DFT results

Formula; Space group; System; experimental value; Method; Remark; Highest zone-center phonon [cm-1]
Ti2Se; P63/mmc, #194; lattice fixed to that of Hf2Se; -; CHGNet 0.3.0 (machine-learned potential); without LO-TO splitting; 176
SrSe3; P-421m, #113; -; -; r²SCAN+rVV10; without LO-TO splitting; 251
Sr2O(SO4); C2/m, #12; -; -; r²SCAN0; without LO-TO splitting; 1208
ScVO4; Cmcm; -; ScVO4 (I41/a): highest zone-centre phonon 826.1 cm⁻¹ (powder, Raman); r2SCAN; without LO-TO splitting; 939
AgInSTe; R3m, #160; -; -; PET-OMat-S (machine-learned potential); without LO-TO splitting; 197
SbPoCl; P63mc, #186; -; -; r²SCAN+rVV10; without LO-TO splitting; 206